First-principles data

Calculations on NH6AsO4 (space group I-42d) with r²SCAN (remark: has imaginary modes; without LO-TO splitting) yield a highest zone-center phonon of 3438 cm-1.
With HSE06+D3, we obtain for trigonal HfRuI6 (space group P-31m, #162) (-1.5% (0001) biaxial strain) (remark: without LO-TO splitting) a highest zone-center phonon of 209 cm-1.
Calculations on orthorhombic RuAgCo (space group Pmm2, #25) with PET-OMat-S (machine-learned potential) (remark: without LO-TO splitting) yield a highest zone-center phonon of 225 cm-1.
When NO2 (Im-3) is measured, the highest zone-centre phonon is 1724 cm⁻¹ (Raman). Calculations on monoclinic NO2 with PBEsol+D3 (remark: without LO-TO splitting) yield a highest zone-center phonon of 1766 cm-1.